Computed values

* Cu2NaO2 in Pnma: r2SCAN meta-GGA computed E_g^dir 1.13 eV
* vacancy-ordered double perovskite ZrCs2I6: HSE06 hybrid DFT computed band gap E_g 2.69 eV
* VRh2Sb in I4/mmm: DFT (PBE) largest atomic magnetic moment 1.62 μB, saturation magnetization 0.00 T, absolute spin polarisation at the Fermi level 0.0 %, FM stabilisation energy against the most favourable competing order -42.4 meV per magnetic atom
* AuRa2Sb in Fm-3m: r2SCAN meta-GGA total (electronic + ionic) dielectric constant 23.9
* Al6Li5H5 in I4/mmm: r2SCAN+rVV10 degree of current spin polarization (negative when minority-spin dominated) 0.0 %, Fermi velocity (RMS average) 12.02 10⁵ m/s, minimum directional plasma frequency 0.25 eV, ρ_0λ 12.6 10⁻¹⁶ Ω m², resistivity–mean free path product along the most favorable axis 8.4 10⁻¹⁶ Ω m², intraband plasma frequency maximised over crystal directions 8.71 eV
* NaAsSeS in Cc: r2SCAN meta-GGA mass density 3.53 g cm⁻³, decomposition energy (negative if stable) 27 meV/atom, cohesive energy per atom 3.03 eV per atom
* KTaF6 in P63/mmc: HSE06 hybrid DFT computed band gap E_g 8.72 eV
* claudetite II (As2O3): r2SCAN with independent particles and G0W0's gap, at long wavelengths independent-particle birefringence Δn in the long-wavelength limit 0.054, n(0) (IPA) 1.83 [expt.: size of the birefringence = 0.14 (claudetite, greatest minus least index), refractive index = 1.92 (claudetite)]
* B2 RuSc in Pm-3m, (001) in-plane biaxial strain of -1%: DFT (PBEsol) lowest optical phonon frequency at Γ (imaginary shown as negative) 221.7 cm⁻¹
* BiCdCaSrAs in Cmc21: HSE06 hybrid DFT mean atomic volume 30.7 A^3/atom
* In2SeS in P-3m1, atomically thin sheet, 2-layer-thick film: r2SCAN+D4 cleavage energy E_cl 0.21 J/m2
* VS2, atomically thin sheet, 180°-twisted bilayer, S-on-S stacking: r2SCAN meta-GGA density of electronic states g(E) within roughly 0.2 eV on either side of the Fermi level 0.677 states/eV per atom
* In2AsSb in P-4m2: r2SCAN meta-GGA computed band gap E_g 0.00 eV [expt.: InAs0.50Sb0.50 (alloy, zinc blende, F-43m): band gap = 0.11 eV (film, 5 K, magneto-infrared transmission)]
* Cu2C6N5H4Br in Cc: r2SCAN meta-GGA electronic part of the relative permittivity at the r²SCAN level 4.36
* SnSi3 in P-4m2, -3% biaxial strain in the (001) plane: DFT (PBE) lowest optical phonon frequency at Γ (imaginary shown as negative) 91.27 cm⁻¹
* CuInO2 in P63/mmc, on the lattice of CuGaO2: DFT (PBEsol) average nearest-neighbour interatomic distance 1.816 Å, avg. NN distance at the In site (6 neighbors) 2.046 Å
* CsKSn2 in P42/n: r2SCAN meta-GGA total magnetic moment per atom 0.00 μ_B/atom
* AlTiN2 in P4/nmm: TPSS mean atomic volume 9.0 A^3/atom
* antifluorite Rb2Se in Fm-3m, -1.5% biaxial strain in the (001) plane: DFT (PBEsol) lowest optical phonon frequency at Γ (imaginary shown as negative) 78.10 cm⁻¹
* Sn4CuKTe5 in I-4: r2SCAN meta-GGA mass density 5.72 g cm⁻³, decomposition energy (negative if stable) 59 meV/atom, cohesive energy per atom 2.99 eV per atom
* demicheleite-(Cl) (BiSCl) in Pnma: r2SCAN+rVV10 mean atomic volume 25.7 A^3/atom [expt.: volume = 25.33 Å³/atom (diffraction)]
* Sn2MnLi4O7 in C2/c: r2SCAN+U mass density 5.11 g cm⁻³, decomposition energy (negative if stable) 25 meV/atom
* Pt2NiAgO6 in Immm: r2SCAN+U mass density 9.61 g cm⁻³, decomposition energy (negative if stable) 52 meV/atom, N(E_F) 0.10 per eV per atom
* KCaBi in F-43m: r2SCAN meta-GGA mass density 4.24 g cm⁻³, decomposition energy (negative if stable) 302 meV/atom, cohesive energy per atom 2.32 eV per atom
* Pd3Pt/Ir(111), 50 °C: VASP (RPBE) d-band center -2.06 eV, minimum site-exchange energy with the second layer 0.57 eV, adsorbate–substrate stretch frequency of on-top CO 485 cm⁻¹, desorption temp. 374 K, CO surface coverage 0.32 ML
* RbTiO(BO3) in P3: HSE06 hybrid DFT computed band gap E_g 5.01 eV
* VNaF3 in Pnma: r2SCAN+rVV10 mass density 3.65 g cm⁻³, decomposition energy (negative if stable) -9 meV/atom, cohesive energy per atom 4.80 eV per atom
* tetragonal PtS(101): r2SCAN+rVV10 surface IP 5.66 eV
* hexagonal Li3P in P63/mmc, (11-20) in-plane biaxial strain of -1%: DFT (PBE) harmonic average of the effective mass of holes over crystal directions 0.641 m₀
* VCrNiO5 in C2/c: r2SCAN+rVV10 computed E_g^dir 1.27 eV
* BiSbSe2S in P3m1: r2SCAN+D4 heat of formation -0.32 eV per atom
* Cs3NaW2O8 in P-3m1: HSE06 hybrid DFT mean atomic volume 21.3 A^3/atom